r2SCAN+rVV10 predicts that tetragonal NaInTe$_2$ [I$\bar{4}$2d] has a cell volume per atom of 37.2 Å^3/atom. In experiments on NaInTe2 (I4/mcm), the volume is 31.53 Å³/atom (diffraction). r2SCAN+rVV10 gives GdCu2Ge2 [I4/mmm] a magnetization M of 0.00 μB/atom.